Calculated properties

formula & symmetry & system & theory & volume [Å³/atom] & experiment \\
\hline
BaNiSn & C2/m & - & r2SCAN & 28.0 & - \\
C$_6$H$_4$CuN$_4$O$_2$ & P2$_1$/c & - & r²SCAN+rVV10 & 10.3 & volume = 10.88 Å³/atom (293 K, diffraction) \\
LiAgZnF6 & P42nm & - & r2SCAN & 11.7 & - \\
Ti$_2$Si & I4/mcm & - & r2SCAN & 15.4 & - \\
UFeAs & C2/m & - & r2SCAN & 18.3 & - \\
TiW & Pbcm & - & r2SCAN & 16.2 & - \\
Ni$_3$N & P6$_3$22 & biaxially strained by +1.2% in the (10-10) plane & r²SCAN+rVV10 & 9.6 & - \\
Sr6Co2RuO12 & C2/m & - & r²SCAN+U & 13.3 & - \\
Nb$_6$AlSn & Pm-3 & - & r2SCAN & 18.0 & - \\
La$_3$AuGe$_3$ & Imm2 & - & r2SCAN & 26.0 & - \\
Li$_2$HgSiSe$_4$ & I-42m & - & r2SCAN & 24.0 & - \\
TbCuW$_2$O$_8$ & P-1 & - & r2SCAN & 12.3 & volume = 12.75 Å³/atom (diffraction) \\